{"compound": "CaYRh4Sn2", "space_group": "P-6m2, #187", "method": "r2SCAN meta-GGA", "states at the Fermi level [per eV per atom]": 0.61}
{"compound": "wurtzite InSb", "space_group": "P63mc", "system": "Sb on In's site, in the growth that favours it most", "method": "r²SCAN+rVV10 with HSE06 band edges", "formation energy with Fermi level at valence band top (charge +2) [eV]": 0.95, "formation energy with Fermi level at valence band top (charge +1) [eV]": 1.02, "formation energy with Fermi level at valence band top (charge 0) [eV]": 1.37, "formation energy with Fermi level at valence band top (charge -1) [eV]": 2.58}
{"compound": "CaY2Te4", "space_group": "P2/m", "system": "electrons", "method": "HSE06 + SOC", "highest power factor over relaxation time (300 K) [×10¹⁰ W/(m K² s)]": 8.0, "highest power factor over relaxation time (600 K) [×10¹⁰ W/(m K² s)]": 27, "highest power factor over relaxation time (900 K) [×10¹⁰ W/(m K² s)]": 49}
{"compound": "RbCa(CO3)F", "space_group": "P-62m", "method": "r2SCAN meta-GGA", "elastic constant (C11) [GPa]": 104, "elastic constant (C12) [GPa]": 44.7, "elastic constant (C13) [GPa]": 22.8, "elastic constant (C33) [GPa]": 109, "elastic constant (C44) [GPa]": 16.4}
{"compound": "HgMoF6", "space_group": "R-3m, #166", "method": "r2SCAN meta-GGA", "remark": "without LO-TO splitting", "top optical phonon [cm⁻¹]": 699}
{"compound": "Ta3AlC2", "space_group": "P6_3/mmc, #194", "system": "Ge replacing C, 1 in 16", "method": "PET-OMat-S (machine-learned potential)", "substitution energy [eV]": 4.71}
{"compound": "Ca3TiO5", "space_group": "Immm, #71", "system": "no spin", "method": "r2SCAN meta-GGA", "energy of formation [eV per atom]": -3.23}
{"compound": "Ti2ON", "space_group": "P4/mmm, #123", "method": "r2SCAN meta-GGA", "hydrostatic bulk modulus [GPa]": 243}
{"compound": "Cu2InGaO4", "space_group": "P-3m1, #164", "system": "Mg replacing Cu, in the growth that favours it most", "method": "r²SCAN with HSE06 band edges", "formation energy with Fermi level in mid gap [eV]": 2.21}
{"compound": "LaCuZn2", "space_group": "R3m, #160", "system": "on the lattice of LaPtZn2", "method": "HSE06 hybrid DFT", "density of states within about 0.2 eV of the Fermi level [states/eV per atom]": 0.672, "mean Fermi velocity [10⁵ m/s]": 3.958}
{"compound": "Y2MgSe4", "space_group": "Fd-3m", "system": "interstitial Mg, in the growth that favours it most", "method": "r²SCAN+rVV10 with HSE06 band edges", "remark": "further charges may be stable", "formation energy with Fermi level in mid gap [eV]": -0.56}
{"compound": "VNiZn", "space_group": "I4mm", "method": "r2SCAN meta-GGA", "interband ε2 (0.5 eV)": 69, "interband ε2 (0.75 eV)": 45, "interband ε2 (1 eV)": 32, "interband ε2 (1.25 eV)": 29, "interband ε2 (1.5 eV)": 24, "interband ε2 (2 eV)": 22}
{"compound": "Pb2Zn4S5Se", "space_group": "R3m, #160", "system": "on the lattice of Hg2Zn4S5Se", "method": "SCAN0", "calculated band gap [eV]": 2.27}
{"compound": "SrZnO2", "space_group": "Pnma", "experimental value": "SrZnO2 (Pnma): band gap 3.95 eV (nanostructure, optical absorption edge)", "method": "DFT (PBEsol)", "calculated band gap [eV]": 2.21}
{"compound": "RaYbF5", "space_group": "C2/c, #15", "method": "r2SCAN meta-GGA", "magnetisation [T]": 0.11}
{"compound": "zinc-blende GeSi", "space_group": "F-43m", "experimental value": "Si0.5Ge0.5 (alloy, amorphous): optical gap 1.45 eV (film, hydrogenated a-Si,Ge:H, about 50 at.% Ge, glow discharge, Tauc plot)", "method": "HSE06+D3", "calculated band gap [eV]": 1.05}
{"compound": "Na4MgTeO6", "space_group": "C2", "system": "interstitial O", "method": "r²SCAN with HSE06 band edges", "unpaired electrons (charge +1)": 1, "unpaired electrons (charge 0)": 0.00}
{"compound": "Hf3VZn8", "space_group": "R3m, #160", "method": "r2SCAN meta-GGA", "resistivity times mean free path along worst axis [×10⁻¹⁶ Ω m²]": 39.8, "spin polarisation of current [%]": -35}
{"compound": "SrLa8", "space_group": "I4/mmm", "method": "r2SCAN meta-GGA", "volume [Å³ per atom]": 38.7}
{"compound": "CuZnP4O12", "space_group": "C2/c", "method": "r²SCAN+U", "nearest neighbours (P–O) [Å]": 1.47, "nearest neighbours (Cu–O) [Å]": 1.96, "nearest neighbours (Zn–O) [Å]": 1.98}
{"compound": "CrAl7", "space_group": "Fm-3m, #225", "method": "revTPSS", "net moment [μB per atom]": 0.41}
{"compound": "ilmenite nickel titanium oxide", "space_group": "R-3, #148", "system": "(01-12) surface plane, terminated by O over O and NiTi", "method": "r²SCAN+U", "moment within spheres of topmost atoms (Ni) [μB]": 1.65}
{"compound": "IrRhPt10", "space_group": "I4/mmm, #139", "system": "+3% biaxial strain in the (001) plane, other dimensions held", "method": "DFT (PBEsol)", "lowest optical phonon at the zone centre (negative if imaginary) [cm⁻¹]": 46.53}
{"compound": "La2Zn4GaAl3", "space_group": "P-4m2, #115", "method": "r2SCAN meta-GGA", "quadrupole coupling size (Ga) [MHz]": 23.5, "highest NQR line (Ga) [MHz]": 11.7}